Computed values

crystal; symmetry; case; experiment; theory; remark; result
Cu2HfTe2S; C2/m, no. 12; F dopant on a S site, growth conditions most conducive to defect formation; -; r2SCAN with HSE06 band edges; -; "formation energy at the VBM for charge state +1 1.20 eV; formation energy at the VBM for charge state 0 1.57 eV"
CdZn4Te4Se; Imm2, no. 44; -; -; r2SCAN+rVV10; -; "mean onsite force constant of the cadmium atoms 85 N/m; mean onsite force constant of the zinc atoms 89 N/m; mean onsite force constant of the tellurium atoms 124 N/m; mean onsite force constant of the selenium atoms 126 N/m"
TaMoB3; Cmcm, no. 63; -; -; r2SCAN; -; "Ta 5d orbital occupancy per atom 3.9; mean energy of the filled tantalum 5d states measured from the Fermi level -4.94 eV; Mo 4d orbital occupancy per atom 5.2; mean energy of the filled molybdenum 4d states measured from the Fermi level -3.77 eV; B 2p orbital occupancy per atom 2.5; mean energy of the filled boron 2p states measured from the Fermi level -6.20 eV"
Ba2GeTe2Se2; P21/m, no. 11; missing Se atom, growth conditions most conducive to defect formation; -; r2SCAN+rVV10 with HSE06 band edges; further charges may be stable; formation energy for EF in the middle of the band gap 0.93 eV
La2Pt4AuAl3; P-4m2; -; -; r2SCAN; -; "reflectance at 450 nm 40 %; reflectance at 550 nm 49 %; reflectance at 633 nm 57 %; reflectance at 650 nm 58 %"
Pt2CuZn3; P-3m1, no. 164; -; -; r2SCAN; -; "interband part of Im ε(ω) at a photon energy of 3 eV 6.6; interband part of Im ε(ω) at a photon energy of 5 eV 7.1"
TlPt2Se3; P-3m1, no. 164; S dopant on a Se site, growth conditions most conducive to defect formation; -; r2SCAN with HSE06 band edges; -; formation energy at the VBM for charge state 0 0.08 eV
CsTmZnTe3; Cmcm, no. 63; N dopant on a Te site, Wyckoff position 8f (0, 0.38, 0.55); -; r2SCAN+rVV10 with HSE06 band edges; "further charges may be stable; 4f levels left out"; "transition level ε(-1/+1) measured from the VBM 0.11 eV; transition level ε(-1/+1) measured down from the CBM 1.98 eV"
La5In2; Ibam, no. 72; -; -; r2SCAN; -; E_f -0.4 eV atom⁻¹
SrGa3Al9O19; P63/mmc, no. 194; -; -; r2SCAN; -; "Ga 4s orbital occupancy per atom 0.5; mean energy of the filled gallium 4s states measured from the valence band edge -6.49 eV; Ga 4p orbital occupancy per atom 0.8; mean energy of the filled gallium 4p states measured from the valence band edge -4.33 eV; Al 3p orbital occupancy per atom 0.7; mean energy of the filled aluminum 3p states measured from the valence band edge -4.06 eV"
β-AgVO3; Cm, no. 8; -; -; r2SCAN; -; "electron polaron coupling constant α 3.81; binding energy of the electron polaron 202 meV; conduction-band polaron mass 11 m0; αh 5.55; mean polar LO phonon energy 52 meV"
ordered RuGe0.5Si0.5; P21, no. 4; temperature: 600, carriers: holes, doping: 19; -; r2SCAN; -; "hole mobility μh at 600 K along the second-highest-mobility axis (AMSET) 21 cm2/V·s; POP share of the total hole scattering rate at 600 K (pure crystal) 91 %; inverse hole lifetime due to polar phonons in the impurity-free crystal at 600 K 34.0 per ps; AMSET carrier mobility at a p-type doping level of 10¹⁹ cm⁻³ and T = 600 K 21 cm2/V·s; p-type conductivity at p = 10¹⁹ cm⁻³ and 600 K (AMSET) 1779 S/cm; (S²σ)_max for hole doping along the highest-PF axis (AMSET, T = 600 K) 97.5 μW/(cm K²)"
Sr3Ga2Ge2; Immm; -; -; r2SCAN; -; "luminous transmittance of a 10 nm thick film 28 %; spectral width of the indefinite-permittivity range 0.51 eV; avg. Im ε_inter for λ from 800 to 2500 nm 8.1"
MgNbPd6; P4/mmm, no. 123; -; -; r2SCAN; -; calculated energy band gap 0.0 eV
BeSiSe3; Cmc21, no. 36; spin-restricted; -; r2SCAN+rVV10; -; E_f -0.6 eV atom⁻¹
NiAuSn4; P21/c, no. 14; (010) facet, 12.7 Å thick layer; -; r2SCAN; -; mean density of states in a window of roughly ±0.2 eV centred on EF 0.473 states/eV per atom
Sn8Te85S7 glass (at.%); -; -; -; r2SCAN with HSE06's shift; "a learned potential made the glass; this method failed a lab check: Tauc gap, between like materials"; calculated E_Tauc 0.412 eV
InGa3Al4P8; R3m, no. 160; neutral Ga antisite on the Al site (site 1 of 4), 48 atoms per supercell; -; HSE06; -; "calculated largest gap near EF 1.881 eV; calculated ε(lowest unoccupied) − ε(highest occupied) 1.881 eV"
cubic perovskite RbHgF3; Pm-3m, no. 221; -; -; r2SCAN + spin-orbit coupling; The undoped crystal's own electrons and holes change the coefficient by 10 μV/K or more up to 10¹⁸ per cm³ at 900 K, and the second set's often at heavier doping and lower temperature too. Those values hang on the gap, and on giving electrons and holes the same relaxation time. r2SCAN usually makes a gap too narrow. HSE06 gives these bands a gap of 2.21 eV; "intrinsic σ/τ at 600 K 0.00065 ×10¹⁸ per Ω m s; intrinsic σ/τ at 900 K 0.028 ×10¹⁸ per Ω m s"
BiAl2S4; P4/nnc, no. 126; (110) facet, outermost layer half a plane of Bi, subsurface S; -; r2SCAN; -; specific surface energy 0.4 J/m2
CoIn2Ni2; I4mm, no. 107; -; -; PBEsol; -; "mass density 9.645 g/cm³; nearest-neighbor distance averaged over all atoms 2.584 Å; cell parameter a 3.034 Å; c 15.18 Å; mean bond length between the In site and its 12 nearest neighbours 2.775 Å"
ReI3; P21/m, no. 11; -; -; HSE06; -; "calculated Eg^dir 1.35 eV; calculated band gap with SOC 1.27 eV; calculated lowest direct energy gap with spin–orbit effects 1.27 eV"
C8H4CuN2O4; Pnma, no. 62; -; -; HSE06; -; magnitude of the largest Cu magnetic moment within atomic spheres 0.72 Bohr magnetons
Fe6ZnGe; P4/mmm; -; -; PBEsol; -; "mean density of states in a window of roughly ±0.2 eV centred on EF 0.561 states/eV per atom; spin polarisation of the electronic states near the Fermi level -0.96 %; Hill shear modulus 71.40 GPa; Young's modulus (Voigt–Reuss–Hill average) 190.4 GPa; C11 229.5 GPa; C12 172.1 GPa"
CaFeZr2N4; Cmcm; -; -; r2SCAN; -; mean atomic volume 13 Å³ per atom
CoO2; C2/m, no. 12; -; CoO2 (Cm): volume 10.12 Å³/atom (diffraction); r2SCAN+U; -; mean atomic volume 9 Å³ per atom
Mg2RhIrO8; Cmmm, no. 65; T = 600 K; -; r2SCAN; -; "heat-carrier mean free path (median) 22 nm; median group velocity vg of the heat carriers 3.5 km/s; median relaxation time of heat-carrying phonons 5.4 ps"
Hg2SnSiP4; I-4, no. 82; -; -; r2SCAN; -; "axial strain εa (%) at a volume strain of 1% 0.34; percentage change in lattice constant c for a volume change of 1% 0.33"
Mg5ZnO6; C2/m; holes; -; r2SCAN + spin-orbit coupling; -; "thermopower S with 1e+18 carriers/cm³ at 600 K 707 μV K⁻¹; thermopower S with 1e+19 carriers/cm³ at 600 K 509 μV K⁻¹; thermopower S with 1e+20 carriers/cm³ at 600 K 316 μV K⁻¹; thermopower S with 1e+21 carriers/cm³ at 600 K 158 μV K⁻¹"
lead iodide/Bi2Te2Se van der Waals heterostructure; -; -; -; r2SCAN+rVV10; -; "E_bind 10.29 meV/Å^2; vdW gap width 3.742 Å"
AgCuB2Se4; I-4, no. 82; temperature: 900, bands: hse06, carriers: holes, doping: 19; -; strained cells' levels (r2SCAN, without spin-orbit coupling); -; hole deformation potential 1.5 eV
Cu2HgGeSe2S2; Fmm2, no. 42; conduction electrons; -; HSE06 + spin-orbit coupling; -; "maximum S²σ/τ at 300 K for abs(S) ≥ 100 μV/K 1.3 ×10¹⁰ W/(m K² s); maximum S²σ/τ at 600 K for abs(S) ≥ 100 μV/K 3.6 ×10¹⁰ W/(m K² s); maximum S²σ/τ at 900 K for abs(S) ≥ 100 μV/K 13 ×10¹⁰ W/(m K² s)"